Calculated properties

When BeIn₂Te₄ (space group I4̄, no. 82) is calculated with r2SCAN+rVV10, the net moment is 0.0 μB/atom.
We ran PBEsol on Ti2HfCN2 (space group P3m1) and found that its lowest optical phonon at the zone centre (negative if imaginary) is 143.7 cm⁻¹, its resistivity from phonons at 300 K (in the basal plane) is 20.81 μΩ cm, its resistivity from phonons at 300 K (along c) is 20.65 μΩ cm, its electron-phonon coupling constant λ is 0.621 and its electrons' mean free path at 300 K is 4.725 nm.
When CaIn₂P₂ (space group R3̄m, no. 166) is calculated with r2SCAN, the energy of formation is -0.8 eV/atom.
When Ir₅NiSi₄ (space group P3m1, no. 156) is calculated with r2SCAN, the energy of formation is -0.4 eV/atom.
We ran PBE on CoFe (space group P6̄m2, no. 187) (remark: doubtful) and found that its largest spin moment on one atom is 0.475 μB. Experimentally, CoFe (CuZn type, Pm-3m) has an ordered moment of 3 μB (for Fe, ordered state).
When a Ca₂HN(112̄0) slab (space group P3̄m1, no. 164) (film thickness 5.3 Å) is calculated with PBEsol+D3, the surface electron affinity is 1.8 eV.
When HfPtSi (space group F4̄3m, no. 216) ((001) in-plane biaxial strain of +2.4%, no out-of-plane cell relaxation) is calculated with LDA, the computed band gap is 1.1 eV.
We ran r2SCAN on Ge₂Rh (space group Cmce, no. 64) and found that its density is 8.46 g/cm³, its energy above competing phases is 66 meV/atom, its cohesive energy is 4.71 eV/atom and its states at Fermi level is 0.37 per eV per atom.
We ran PBE on HfSiC2 (space group P-4m2) (-2% biaxial strain in the (001) plane) and found that its volume is 13 Å³/atom.
We ran r2SCAN on Pd₃S₂Sn₂ (space group R3̄m, no. 166) and found that its density is 7.57 g/cm³, its energy above competing phases is 91 meV/atom, its cohesive energy is 3.97 eV/atom and its states at Fermi level is 0.38 per eV per atom.
When N₂SbTh₂ (space group I4/mmm, no. 139) is calculated with r2SCAN+rVV10, the volume is 22 Å³/atom. As measured, it has a volume of 22.25 Å³/atom (diffraction).
We ran r2SCAN+U on F₆VZr (space group P3̄1m, no. 162) and found that its net moment is 0.0 μB/atom.
We ran SCC-DFTB (tight binding) on hexagonal close-packed Ag and found that its density of states within about 0.2 eV of the Fermi level is 0.354 states/eV per atom and its mean Fermi velocity is 11.11 10⁵ m/s.
We ran PBE on Ti3Al (space group P63/mmc) and found that its bulk modulus is 115 GPa. When Ti3Al (P63/mmc) is measured, the bulk modulus is 113 GPa.
When Co₄MgSc (space group F4̄3m, no. 216) is calculated with r2SCAN, the density is 6.28 g/cm³, the energy above competing phases is -15 meV/atom, the cohesive energy is 4.27 eV/atom and the states at Fermi level is 1.03 per eV per atom.
When YCo2In (space group Pmma) is calculated with r2SCAN, the density is 7.35 g/cm³, the energy above competing phases is 21 meV/atom, the cohesive energy is 4.29 eV/atom and the states at Fermi level is 0.56 per eV per atom.
We ran PBE on AlB2P2As (space group I-4m2) and found that its hole mass (harmonic mean over directions) is 0.288 m_e.
When AuBr₃Tl₄ (space group I4̄3m, no. 217) is calculated with r2SCAN+rVV10, the density is 8.79 g/cm³, the energy above competing phases is 84 meV/atom and the cohesive energy is 2.85 eV/atom.
When C₂GaSc₂ (space group I4/mmm, no. 139) is calculated with AM05, the density of states within about 0.2 eV of the Fermi level is 0.413 states/eV per atom.
We ran r2SCAN on BLiO₁₂Si₅ (space group Cc, no. 9) and found that its electronic permittivity by r2SCAN is 1.80.
We ran r2SCAN+U on LiFe(TeO3)2 (space group P3) and found that its computed least direct gap is 2.68 eV.
We ran PBEsol on AuK₃O (space group Pm3̄m, no. 221) and found that its lowest optical phonon at the zone centre (negative if imaginary) is 45.57 cm⁻¹.
When B₂O₈Si₂Sr (space group P3̄, no. 147) is calculated with r2SCAN, the volume is 11 Å³/atom. Experiment gives B2O8Si2Sr (Pnma) a volume of 11.08 Å³/atom (diffraction).
We ran r2SCAN+rVV10 on AgTe₂Y (space group P3m1, no. 156) and found that its volume is 31 Å³/atom.